* TiSiC₂ (space group P3m1): PET-OMat-S (machine-learned potential) frequency of the lowest Γ-point optical mode (negative values denote imaginary frequencies) 190.9 1/cm
* Co2CuAl (space group P4/mmm), on the lattice of Ru2CuAl: DFT (r2SCAN) electronic density of states near the Fermi level (within about 0.2 eV) 0.550 states/eV per atom, ⟨vF⟩ 3.673 10⁵ m/s, spin polarisation of the electronic states near the Fermi level -31.41 %, largest atomic spin magnetic moment 1.527 μ_B
* La4Si2O7S3 (space group I41/amd), F on S's site, site 4a at 0 0.75 0.12, in the growth that favours it most: r2SCAN with HSE06 band edges (remark: further charges may be stable) defect formation energy of the +1 charge state for EF at the valence band edge -2.21 eV
* MgMnSi₂O₆ (space group C2/c): r2SCAN+U average second-order on-site IFC of Mg atoms 168 N/m, average second-order on-site IFC of Mn atoms 157 N/m, average second-order on-site IFC of Si atoms 737 N/m, average second-order on-site IFC of O atoms 325 N/m
* CdInPSe (space group R3m), at 300 K: r2SCAN+rVV10 50% quantile of the κL-weighted phonon frequency distribution for a 100 nm grain size 55 1/cm, 90% quantile of the κL-weighted phonon frequency distribution for a 100 nm grain size 101 1/cm
* chalcopyrite BeGeP₂: HSE06 with spin–orbit coupling thermoelectric power of the undoped crystal at 900 K 105 μV/K
* SrLa₅F₁₇ (space group Cm): DFT (r2SCAN) D_calc 5.58 g/cm3
* Cd₄MgHgSe₄Te₂ (space group Pmm2), under an applied pressure of 3 GPa: DD-r2SCANH calculated Eg^dir 1.579 eV
* MgMn₃O₇ (space group R-3), temp. 600 K: r2SCAN+U median speed of the phonons responsible for heat conduction along the easiest heat-flow direction 4.0 km/s, median lifetime of phonons carrying heat along the best-conducting direction 10 ps
* SrTiBr₆ (space group R-3m): DD-RSH-CAM calculated Eg^dir 4.707 eV
* Zr3Pd (space group Cmcm): DFT (r2SCAN) G 31.1 GPa, modulus of elasticity 85.2 GPa, negative ratio of transverse to axial strain 0.37, D_calc 7.45 g/cm3, bulk modulus B 106 GPa, universal anisotropy index A^U 0.49
* Ag₃RhF₈ (space group C222): DFT (r2SCAN) bulk/shear modulus ratio 3.51, longitudinal sound velocity 3.00 km/s, S-wave velocity VS 1.36 km/s, average elastic wave velocity vm 1.54 km/s, Debye temperature 179 K, κL,min 0.49 W/m·K
* SnGeSi6 (space group Pm), +0.75% shear strain between [100] and [001]: hybrid DFT (HSE06) calculated Eg^dir 0.657 eV
* Sc2Cr2O7 (space group C2/m): r2SCAN+U elastic modulus c44 54.3 GPa, elastic modulus c55 68.2 GPa, elastic modulus c66 52.6 GPa, elastic modulus c15 -17.0 GPa, elastic modulus c25 29.6 GPa, elastic modulus c35 1.5 GPa
* CsNaZnS₂ (space group C2/c), (100) facet, thickness t = 10.0 Å: DFT (r2SCAN) surface EA 2.67 eV
* Ni₂MnS₄ (space group Imma): DFT (r2SCAN) incompressibility 83 GPa
* K2LiAlH6 (space group R-3m), Ba on K's site, site 6c at 0 0 0.13, in equilibrium with the phases into which the crystal would decompose: r2SCAN with HSE06 band edges defect formation energy with EF halfway between the VBM and CBM -0.21 eV
* Ag₆SbAsS₆ (space group R3): DFT (r2SCAN) calculated bandgap energy 1.25 eV
* YAgIn (space group P6₃/mmc): DFT (r2SCAN) width of the hyperbolic frequency range 0.00 eV, mean imaginary part of the interband dielectric function from 800 to 2500 nm 18
* C₂₆H₃₆Cd₂N₂S₆ (space group P-1), (010) facet, terminated by 2 H, with H beneath, from the bulk band edges: r2SCAN+rVV10 surface EA 1.46 eV
* beta-potassium bismuth sulfide: r2SCAN+rVV10 average volume per atom 26.8 Å^3/atom; vs lab value: volume = 27.18 Å³/atom (293 K, diffraction)
* LaZnSbO (space group P4/nmm): r2SCAN with spin–orbit coupling (remark: The undoped crystal's own electrons and holes change the coefficient by 10 μV/K or more up to 10¹⁹ per cm³ at 300 K, up to 10²⁰ at 600 K and up to 10²⁰ at 900 K, and the second set's often at heavier doping and lower temperature too. Those values, of which some even have their sign reversed, hang on the gap, and on giving electrons and holes the same relaxation time. r2SCAN can close a real gap. HSE06 gives these bands a gap of 0.36 eV) intrinsic electrical conductivity in the a direction divided by the relaxation time at 300 K 1.5 ×10¹⁸ per Ω m s, intrinsic electrical conductivity in the a direction divided by the relaxation time at 600 K 4.6 ×10¹⁸ per Ω m s, intrinsic electrical conductivity in the a direction divided by the relaxation time at 900 K 8.7 ×10¹⁸ per Ω m s, intrinsic σ/τ along c at 300 K 0.12 ×10¹⁸ per Ω m s, intrinsic σ/τ along c at 600 K 0.26 ×10¹⁸ per Ω m s, intrinsic σ/τ along c at 900 K 0.39 ×10¹⁸ per Ω m s
* LaCdAsO (space group P4/nmm): DFT (r2SCAN) absolute value of the nuclear quadrupole coupling constant of oxygen 0.056 MHz, highest zero-field quadrupole resonance frequency of the O nuclei 0.017 MHz
* Al₃BC₃ (space group P6₃/mmc): DFT (r2SCAN) Fröhlich polaron constant α of conduction electrons 1.04, polaron binding energy E_pol (electron) 77 meV, m*_pol (electron) 0.82 m_e, hole Fröhlich coupling constant 1.37, polaronic binding energy of a hole 103 meV, hole polaron effective mass 2.0 m_e